Calculated properties

TlCu2S2 (I4/mmm); r2SCAN; electrical resistivity at 300 K 42.4 μΩ cm
BaZn (Pm-3m); PBEsol; electrical resistivity at 300 K 24.2 μΩ cm
TaMoCN (P3m1); r2SCAN; electrical resistivity at 300 K 33.6 μΩ cm
alpha-Ti (P63/mmc), -0.8% biaxial strain in the (0001) plane; PBEsol; electrical resistivity at 300 K 45.8 μΩ cm [measured: unstrained Ti (P63/mmc): resistivity 39 μΩ cm (polycrystal, 273 K, handbook value)]
NaOs2Si2 (I4/mmm); PBEsol; electrical resistivity at 300 K 18.7 μΩ cm
Nb2C (P-3m1); r2SCAN; electrical resistivity at 300 K 22.9 μΩ cm [measured: Nb2C (hcp, P63/mmc): resistivity 65 μΩ cm (298 K)]
TaAgCuAl (P4mm); PBEsol; electrical resistivity at 300 K 10.6 μΩ cm
L12 LuPt3; PBEsol; electrical resistivity at 300 K 14.4 μΩ cm
CaCu2Al2 (I4/mmm); r2SCAN; electrical resistivity at 300 K 8.6 μΩ cm
TiTaNb2 (P4mm), on the lattice of TiTaMo2; r2SCAN (remark: doubtful); electrical resistivity at 300 K 39.6 μΩ cm
Li2InSn4 (P4/mbm); r2SCAN; electrical resistivity at 300 K 17.8 μΩ cm
HfZr2NbN4 (P-6m2); PBEsol; electrical resistivity at 300 K 34.9 μΩ cm
TaRu2Al (P4/mmm); PBEsol; electrical resistivity at 300 K 10.5 μΩ cm
B2 W0.5Mo0.5 (Pm-3m); r2SCAN; electrical resistivity at 300 K 6.2 μΩ cm
1H-CaAlSi (P-6m2); r2SCAN; electrical resistivity at 300 K 47.0 μΩ cm
CsRuIrAs2 (I-4m2); r2SCAN; electrical resistivity at 300 K 25.6 μΩ cm